Computed values

mackinawite (FeS) (P4/nmm), at 300 K by r2SCAN+rVV10 -> cubic forces at classical thermal displacements percent of harmonic 21, four phonon percent of heat carrying phonons scattering 39, tunnelling percent of conductivity 1
FeTiTe2 (Pmna) by r2SCAN+rVV10 -> states at Fermi level with spin-orbit coupling 0.32 per eV per atom
Cs₂TlAsF₆ (#225) by HSE -> theoretical least direct gap 3.48 eV, theoretical band gap with spin-orbit coupling 2.90 eV, theoretical least direct gap with spin-orbit coupling 2.90 eV
trifluorosulfonium tetrafluoroborate (#62) by BSE on r2SCAN -> linear dichroism of the S K edge 2.02 Mb, depth of the S K edge's first peak under the conduction band by the Bethe-Salpeter equation 7.8 eV
TiMo₅Si₂ (#115) by r²SCAN -> mean Bader basin volume (Ti) 9.4 Å³, mean Bader basin volume (Mo) 15.3 Å³, mean Bader basin volume (Si) 15.4 Å³
digallium trisulfide (#109) by r2SCAN+rVV10 -> field gradient Vzz (Ga) -5.86 ×10²¹ V/m², field gradient's asymmetry (Ga) 0.57, quadrupole coupling size (Ga) 24.2 MHz, highest NQR line (Ga) 12.8 MHz
PdNiInSn (P4mm), -1.2% uniaxial strain along [001] by r²SCAN -> mean transverse strain 0.486 %
LiMnHfS₄ (#74) by r²SCAN -> sizes of spin moments (with spin-orbit coupling, Mn) 3.69 μB
CsK₂PdF₅ (#127), conduction electrons by HSE06 with spin–orbit coupling (remark: The electrons are so heavy that they may hop rather than move in bands, which the calculation assumes) -> Seebeck coefficient at 300 K (doping 1e+18 per cm³) -807 μV/K, Seebeck coefficient at 300 K (doping 1e+19 per cm³) -608 μV/K, Seebeck coefficient at 300 K (doping 1e+20 per cm³) -409 μV/K, Seebeck coefficient at 300 K (doping 1e+21 per cm³) -204 μV/K
Zr₃Nb₂Ga₃ (#193) by r²SCAN -> states at the Fermi level 0.45 per eV per atom
Ba₃Pd₂Au₃ (#63) by r²SCAN -> mean Bader basin volume (Ba) 27.7 Å³, mean Bader basin volume (Pd) 26.8 Å³, mean Bader basin volume (Au) 31.8 Å³
NiAgAu₂In₂ (#156) by HSE -> formation energy -0.1 eV per atom
ScFeGa₃ (#221) by r²SCAN -> net magnetic moment 0.0 μB per atom
C₁₀H₁₁NTe (#2) by r2SCAN+rVV10 -> mean Bader charge (C) -0.01 e, mean Bader charge (N) -1.28 e, mean Bader charge (Te) 0.76 e
Y₆IrI₁₀ (#2) by r2SCAN+rVV10 -> hole mass (at 2° from c) 0.75 m_e, hole mass (at 24° from [110]) 5.8 m_e, hole mass (at 12° from [1−10]) 6.9 m_e
EuPd₂Sn₂ (#129) by r²SCAN -> net magnetic moment 0.0 μB per atom
MgNi₆As₃P (#187) by r²SCAN -> field gradient Vzz (Mg) -0.56 ×10²¹ V/m², field gradient's asymmetry (Mg) 0.00, quadrupole coupling size (Mg) 2.69 MHz, highest NQR line (Mg) 0.807 MHz, field gradient Vzz (As) -3.73 ×10²¹ V/m², field gradient's asymmetry (As) 0.98
Cu₃Sn (#221) by r²SCAN -> states at the Fermi level per eV per atom of its element (Cu 3d) 0.090, states at the Fermi level per eV per atom of its element (Sn 5s) 0.098, states at the Fermi level per eV per atom of its element (Sn 5p) 0.45
KCdSb (P4/nmm), C on Sb's site by r2SCAN+rVV10 with HSE06 band edges -> transition level above valence band (0/-1) 0.31 eV, transition level below conduction band (0/-1) 0.06 eV
K2BaOsO4 (I-4m2) by r²SCAN -> sizes of spin moments (with spin-orbit coupling, Os) 0.76 μB, net spin moment (with spin-orbit coupling) 1.91 μB per formula unit
Sr₂WO₅ (#1) by HSE -> theoretical band gap 3.8 eV [experiment: Sr2WO5 (Pna21): band gap = 4.0 eV (powder, UV-vis diffuse reflectance)]
CuTiSn₂S₅ (#36), (001) surface plane, SnS-terminated, with S beneath and, on the other side, S-terminated, with Cu, S and Ti beneath by r2SCAN+rVV10 -> mean surface energy 0.39 J/m², mean tensile surface stress averaged over directions -0.1 N/m
Pb₃Sn₃Se₂Te₄ (#12) by GGA-PBEsol (remark: doubtful: differences from other cells or methods may come from unequal k-meshes, smearings or other settings) -> lowest optical phonon at the zone centre (negative if imaginary) 20.48 cm⁻¹
FeIr₅ (#65) by r²SCAN -> elastic constant (C11) 524 GPa, elastic constant (C12) 221 GPa, elastic constant (C13) 247 GPa, elastic constant (C22) 510 GPa, elastic constant (C23) 226 GPa, elastic constant (C33) 521 GPa